ordered inverse spinel Mg₂VO₄ (space group P4₁22) / r2SCAN meta-GGA / volume per atom 10.5 Å3/atom
NiZnSi (space group Pmmm) / HSE06 hybrid DFT / volume per atom 14.0 Å3/atom
Sc2Ti2GeSi (space group P4mm) / r2SCAN meta-GGA / N(E_F) 0.44 per eV per atom
GaB₃N₃As (space group R3m) / BEEF-vdW / DOS near E_F (about ±0.2 eV) 0.066 states/eV per atom
Au₂ZnIn₂ (space group Pmmn) / r2SCAN meta-GGA / mean Bader basin volume V_Bader of Au 23.8 Å³ / mean Bader basin volume V_Bader of Zn 14.4 Å³ / mean Bader basin volume V_Bader of In 20.1 Å³
La₂Au₃Zn₄In (space group P-4m2) / r2SCAN meta-GGA / N(E_F) 0.64 per eV per atom
C₈H₁₈Cd₂Cl₄N₂O₆ (space group P2₁/c) / r2SCAN+rVV10 / bulk/shear modulus ratio 2.54 / longitudinal wave velocity 3.94 km/s / transverse wave speed c_T 2.00 km/s / mean acoustic wave velocity 2.24 km/s / Debye temperature θ_D 306 K / minimal lattice thermal conductivity (k_min) 0.93 W m⁻¹ K⁻¹
CsNbBr₆ (space group R-3m) / r2SCAN meta-GGA / one-third of the trace of the high-frequency dielectric tensor 3.816 / static refractive index n(0) averaged over directions 1.953
LaCrGeO₅ (space group Pbam) / r2SCAN+U shifted to the HSE06 gap / index of refraction along a at a wavelength of 589 nm 1.99 / RI at 589 nm (along b) 2.05 / refractive index for 589 nm light polarised parallel to the c-axis 2.04
Na₂Ca₃Br₈ (space group C2/m), at 300 K / r2SCAN+rVV10 / median speed of heat-carrying phonons along the highest-κ direction 1.1 km/s / median heat-carrier lifetime in the most thermally conductive direction 5.9 ps
PuAm2O6 (space group P-3m1) / r2SCAN+U / Pu 6d projected DOS at the Fermi level (states/eV per Pu atom) 0.025 / Pu 5f projected DOS at the Fermi level (states/eV per Pu atom) 0.24 / Am 6d projected DOS at the Fermi level (states/eV per Am atom) 0.039 / Am 5f projected DOS at the Fermi level (states/eV per Am atom) 1.63 / O 2p projected DOS at the Fermi level (states/eV per O atom) 0.25
BaMg₆In₂ (space group P4/mmm) / r2SCAN meta-GGA / shear modulus 21.7 GPa / modulus of elasticity 54.4 GPa / negative ratio of transverse to axial strain 0.25 / calculated density 3.55 g/cm^3 / bulk modulus of elasticity 36.7 GPa / elastic anisotropy index Aᵁ 2.5
Ru₃AuAl₄ (space group Pmmm), gallium on the aluminum site (next to 6 Al and 8 Ru), 1 in 16 / r2SCAN+SOC (remark: doubtful: it includes the strain energy of another functional's geometry) / substitutional energy 0.86 eV
C12H26Cl4N2O2Pt (space group P-1) / r2SCAN+rVV10 / bulk elastic modulus 10 GPa
TeO₃ (space group Pnna) / HSE06 hybrid DFT / computed energy band gap 3.31 eV [experiment: TeO3 (VF3-type rhombohedral (phase I, beta-TeO3), R-3c): band gap 3.25 eV (powder)]
Zr₂PS (space group R3m) / r2SCAN meta-GGA / N(E_F) 0.68 per eV per atom
Mg2GaAl (space group C2/m) / r2SCAN meta-GGA / ΔE_f -0.06 eV atom⁻¹
K3NaV2Cl9 (space group C2/m) / HSE06 hybrid DFT / largest unsigned sphere-projected magnetic moment among vanadium sites 2.10 Bohr magnetons
Bi₂Cu₄S₅ (space group R-3m) / r2SCAN meta-GGA / ΔE_f -0.20 eV atom⁻¹
Y₂SeSTe (space group Imm2) / LAK / computed energy band gap 2.16 eV
Na₂BaOS (space group Cmcm) / r2SCAN meta-GGA / ΔE(VB1–VB2) 0.00 eV
Al2TiCl8 (space group P21/c) / HSE06 hybrid DFT / computed energy band gap 3.17 eV
Mg₂PbGeBi₄ (space group I-4) / MACE-MPA-0 (machine-learned potential) (remark: without LO-TO splitting) / highest Γ-point phonon frequency 244 1/cm
YMgRh₂ (space group Fm-3m) / r2SCAN meta-GGA / N(E_F) 0.43 per eV per atom
BaTiNiP₂ (space group I-4m2), neutral antisite titanium on the nickel sublattice, 25-atom cell, from the pure elements / HSE06 hybrid DFT (remark: doubtful: it includes the strain energy of another functional's geometry) / formation enthalpy 0.62 eV
Ta₄GeB₂As (space group P-6m2) / r2SCAN meta-GGA / single-crystal elastic constant C11 293 GPa / single-crystal elastic constant C12 156 GPa / single-crystal elastic constant C13 158 GPa / single-crystal elastic constant C33 346 GPa / single-crystal elastic constant C44 190 GPa
YAuZn₁₁ (space group C2/m) / r2SCAN meta-GGA / DOS at E_F with SOC 0.25 per eV per atom
Ba₇Pd(BO₃)₆ (space group R-3) / r2SCAN meta-GGA / phonon cutoff frequency 1340 1/cm / highest LO phonon frequency at Γ 1334 1/cm / average phonon frequency ⟨ω⟩ 447 1/cm / Debye temperature from the mean phonon frequency 857 K / maximum phonon gap width Δω_max 208 1/cm / ZPE 83.1 meV per atom
WRu₂Ga (space group P4/mmm) / r2SCAN meta-GGA / ΔE_f -0.21 eV atom⁻¹
amorphous Na₂₂.₂₂Si₂₂.₂₂O₅₅.₅₆, cerium on the silicon site, mean over sites / HSE06 hybrid DFT (remark: this method failed its lab check; a learned potential made the glass; HSE06 spreads holes too much in silica; only 1 of 6 sites gave a value) / effective correlation energy U_eff at q = 0 2.87 eV
Ni₂ZrGe (space group P6₃/mmc) / r2SCAN meta-GGA / bulk elastic modulus 176 GPa
zinc blende InP (space group F-43m), oxygen on the phosphorus site next to sulfur on the phosphorus site / HSE06 hybrid DFT / M_tot (q = +2) 0 Bohr magnetons